tetragonal Ti5WZn2 in No. 139
functional: PBEsol
remark: doubtful: the cell is unstable against strain in DFT
C11: 225.7 GPa
C12: 76.68 GPa
C13: 115.2 GPa
C33: 153.4 GPa
C44: 65.41 GPa

cubic MgNi2Ti in No. 225
functional: PET-OMat-S (machine-learned potential)
frequency of the lowest Γ-point optical mode (negative values denote imaginary frequencies): 125.4 1/cm

triclinic O12Y4Zr3 in No. 2, zirconium on the yttrium site, site 2i at 0.39 0.7 0.87
functional: r2SCAN with HSE06 band edges
remark: further charges may be stable
luminescence band width at 300 K for capture of a hole by the defect with charge 0: 0.64 eV

trigonal Al2As3In in No. 156, neutral aluminum vacancy (site 4 of 4), 36-atom cell, from the pure elements
functional: LDA
remark: doubtful: it includes the strain energy of another functional's geometry
E_form: 3.2 eV

rhombohedral Ca3MoO6 in No. 148
functional: r²SCAN
mean atomic volume: 14 Å³ per atom

Y8GeAs3Te3 in R-3m
functional: r2SCAN+rVV10
wavelength of the dip in R(λ): 530 nm
reflectance at the dip minimum: 25 %

Pd2Au3Sn2 in C2/m
functional: r²SCAN
spectral width of the hyperbolic regime: 0.00 eV
avg. Im ε_inter for λ from 800 to 2500 nm: 41

cubic Fe2GeNb in No. 225
functional: r²SCAN
remark: metallic, and in good metals electrons carry most of the heat
Pugh's ratio B/G: 1.96
longitudinal speed of sound: 5.81 km s⁻¹
sound velocity v_T (shear mode): 3.20 km s⁻¹
average acoustic velocity: 3.57 km s⁻¹
Debye characteristic temperature: 450 K
minimum lattice thermal conductivity: 1.2 W/(m K)

monoclinic Se6TaTi2 in No. 12
functional: r2SCAN+rVV10
DOS(E_F) (with SOC): 0.38 per eV per atom

tetragonal AsGaGe2Hg8Te16 in No. 81
functional: r2SCAN+rVV10
bulk modulus B: 33 GPa

tetragonal CoNi3Pt12 in No. 123
functional: r²SCAN
Co 3d partial density of states at the Fermi level per eV per Co atom: 0.59
Ni 3d partial density of states at the Fermi level per eV per Ni atom: 1.61
Pt 5d partial density of states at the Fermi level per eV per Pt atom: 0.97

rhombohedral SrGe2 (strontium digermanide) in No. 166
functional: r²SCAN
G-modulus: 36.1 GPa
Young's modulus (Y): 87.8 GPa
Poisson's ratio: 0.22
ρ: 4.96 g/cm^3
bulk modulus −V(∂P/∂V): 51.5 GPa
universal anisotropy index (5G_V/G_R + K_V/K_R − 6): 0.51

CdMoTeO6 in P-421m
functional: PBE
mean atomic volume: 15 Å³ per atom
measured: volume = 14.05 Å³/atom (diffraction)

Fm-3m Ag(111) on C2/c CaGa4O7(110)
functional: r2SCAN+rVV10 with HSE06 band edges
remark: this method failed a lab check: a barrier's change between two metals on one substrate
n-type barrier height: 1.32 eV
p-type barrier height: 3.17 eV

monoclinic PtSe5Y6(10-1) surface in No. 12, outermost layer Y, subsurface Y4PtSe5
functional: r²SCAN
Δz of surface Y (positive away from the slab center): -0.35 Å

SiC(111)B [F-43m] deposited on hexagonal GaN(10-10)
functional: r2SCAN+rVV10
interface separation energy: 3.13 J/m²
smallest cross-interface atomic separation: 1.61 Å

rhombohedral Al3CrO8Zn2 in No. 166, at 600 K
functional: r2SCAN+U
phonon frequency below which 50% of the heat is carried: 95 1/cm
phonon frequency below which 90% of the heat is carried: 293 1/cm

tetragonal CsKLi12Na2O16Si4 in No. 87
functional: r²SCAN
calculated direct band gap: 5.79 eV

tetragonal Co2Fe2Y in No. 139
functional: r²SCAN
intensity reflection coefficient at 450 nm: 52 %
intensity reflection coefficient at 550 nm: 58 %
intensity reflection coefficient at 633 nm: 57 %
intensity reflection coefficient at 650 nm: 57 %

monoclinic As2Ge3P in No. 12
functional: r2SCAN+rVV10
energy above the convex hull: 1 meV atom⁻¹
cohesive energy E_c: 3.68 eV per atom
ρ: 4.83 g/cm^3

monoclinic ordered Ge0.5Si0.5 in No. 12, at 300 K
functional: r²SCAN
intragrain lattice thermal conductivity along a for a grain size of 100 nm: 7.1 W/(m K)
intragranular κ_lat along the b axis (grain size 100 nm): 17 W/(m K)
lattice contribution to the thermal conductivity along c within one grain of size 100 nm: 8.7 W/(m K)

Ga4Al2O9 in P-3c1
functional: r²SCAN
frequency of the highest phonon mode: 780 1/cm
maximum ω_LO(Γ): 780 1/cm
average phonon frequency ⟨ω⟩: 424 1/cm
Debye temperature from the first moment of the phonon density of states: 813 K
widest gap in the phonon density of states: 0 1/cm
zero-point energy: 78.8 meV atom⁻¹

β1-AlCu3, +1% biaxial strain in the (111) plane
functional: PBEsol
frequency of the lowest Γ-point optical mode (negative values denote imaginary frequencies): 151.8 1/cm

tetragonal Fe6GaTi in No. 123
functional: r²SCAN
per-atom electron population of the occupied Ti(3d) states: 3.0
occupied Ti 3d band center relative to the Fermi level: -2.36 eV
per-atom electron population of the occupied Fe(3d) states: 6.8
occupied Fe 3d band center relative to the Fermi level: -2.68 eV
per-atom electron population of the occupied Ga(4s) states: 1.3
occupied Ga 4s band center relative to the Fermi level: -7.70 eV

tetragonal MnMo3V4 in No. 123
functional: r²SCAN
heat of formation: -0.1 eV per atom

tetragonal CrFrK2O4 in No. 121
functional: r2SCAN+U
m_e* (∥ ab): 2.3 m_e
electron effective mass m_e* along the c direction: 4.2 m_e

C17H12MnNO4 in P-1
functional: r2SCAN+rVV10
energy above the convex hull: 246 meV atom⁻¹
cohesive energy E_c: 5.32 eV per atom
ρ: 1.62 g/cm^3

tetragonal AsCrORa in No. 129
functional: r2SCAN+rVV10
Cr local moment: 3.26 μ_B
As local moment: -0.26 μ_B
O local moment: 0.26 μ_B

orthorhombic CsI3Zn(100) surface in No. 36
functional: r2SCAN+rVV10
surface energy: 0.2 J/m²

orthorhombic B4NbSc in No. 71
functional: r²SCAN
imaginary part of the dielectric constant due to interband transitions at 3 eV: 12
imaginary part of the dielectric constant due to interband transitions at 5 eV: 9.4

Ca3PtAl3Sn2 in P-62m
functional: r²SCAN
(ρλ)_max (worst transport axis): 30.9 ×10⁻¹⁶ Ω m²

KNbO3/SrZrO3 heterostructure, (001) orientation, at the in-plane lattice constant of SrZrO3
functional: a dielectric-dependent hybrid + SOC
valence band offset ΔE_v (positive if lower in SrZrO3): 0.808 eV
calculated band gap E_g of KNbO3: 2.672 eV
calculated band gap E_g of SrZrO3: 5.925 eV